Computed values

## Mo2O4(P2O7) (No. 11)
r2SCAN+rVV10 results
atomic volume: 12.9 A^3/atom
observed: Mo2O4(P2O7) (Pnma): volume 13.79 Å³/atom (diffraction)

## AgZn (No. 227)
DFT (LDA) results
atomic volume: 14.8 A^3/atom
observed: AgZn (Pm-3m): volume 15.72 Å³/atom (diffraction)

## Ta2MoOs (No. 225)
DFT (r2SCAN) results
atomic volume: 16.2 A^3/atom

## YCr2O6 (No. 162)
r2SCAN+U results
atomic volume: 11.3 A^3/atom

## beta-hafnium nitride chloride
r2SCAN+D4 results
atomic volume: 17.2 A^3/atom

## TiNbN2 (No. 187)
PET-OMAD-S (machine-learned potential) results
atomic volume: 10.1 A^3/atom

## GaYN2 (No. 115)
DFT-PBEsol results
atomic volume: 14.5 A^3/atom

## Sr2CrSnO6 (Fm-3m)
DFT (r2SCAN) results
atomic volume: 12.3 A^3/atom

## SrAgAs (No. 194)
DFT-PBE results
atomic volume: 25.5 A^3/atom
observed: volume 24.55 Å³/atom (diffraction)

## Ta2Si (ditantalum silicide) (No. 164)
DFT (r2SCAN) results
atomic volume: 17.5 A^3/atom

## 2H-SiC (P63mc), +2.4% uniaxial strain along [0001]
PET-MAD-S 1.6 (machine-learned potential) results
atomic volume: 10.6 A^3/atom
observed: unstrained SiC (P63mc): volume 10.34 Å³/atom (diffraction)

## WBeB2 (No. 63)
DFT (r2SCAN) results
atomic volume: 8.5 A^3/atom

## CaB6N6Cl2 (No. 143)
r2SCAN+rVV10 results
atomic volume: 13.4 A^3/atom

## BeIn2F4 (No. 14), no spin
DFT (r2SCAN) results
atomic volume: 17.6 A^3/atom

## B1 zirconium nitride, -2% biaxial strain in the (001) plane
DFT (r2SCAN) results
atomic volume: 11.7 A^3/atom
observed: unstrained ZrN (Fm-3m): volume 11.99 Å³/atom (diffraction)

## HfTiV2C2N2 (No. 123), 2 + 2 superlattice
DFT-PBEsol results
atomic volume: 9.8 A^3/atom

## SiC3 (No. 115)
PET-OMat-S (machine-learned potential) results
atomic volume: 8.1 A^3/atom

## Cd3STe2 (No. 157)
DFT (LDA) results
atomic volume: 29.4 A^3/atom

## Cs2TlAsCl6 (No. 225)
r2SCAN+rVV10 results
atomic volume: 32.1 A^3/atom

## Nb2ZrC (P63/mmc)
DFT-PBEsol results
atomic volume: 16.0 A^3/atom

## YAsS (No. 11)
DFT (r2SCAN) results
atomic volume: 20.9 A^3/atom

## Th2N2Se (No. 194)
hybrid DFT (HSE06) results
atomic volume: 20.2 A^3/atom

## Li2Ni3Ge (No. 166)
DFT (r2SCAN) results
atomic volume: 12.6 A^3/atom

## Ag2HgI2Br2 (No. 5)
DFT (r2SCAN) results
atomic volume: 35.1 A^3/atom

## Pd3In (P63/mmc)
DFT (r2SCAN) results
atomic volume: 16.0 A^3/atom

## La4AgCd3 (Im-3m)
DFT (r2SCAN) results
atomic volume: 29.8 A^3/atom

## NaAs (P21/c)
DFT (r2SCAN) results
atomic volume: 23.4 A^3/atom

## TaB (tantalum monoboride) (No. 62)
DFT-PBEsol results
atomic volume: 11.1 A^3/atom
observed: TaB (Cmcm): volume 11.21 Å³/atom (diffraction)

## Hf4SiBi2 (No. 140)
DFT (r2SCAN) results
atomic volume: 22.4 A^3/atom

## K2NaVO4 (No. 37)
DFT (r2SCAN) results
atomic volume: 16.2 A^3/atom

## Ir (iridium)
SCAN results
atomic volume: 13.6 A^3/atom
observed: volume 14.15 Å³/atom (diffraction)

## Lu2HfB6 (No. 166)
PET-OMAD-S (machine-learned potential) results
atomic volume: 10.3 A^3/atom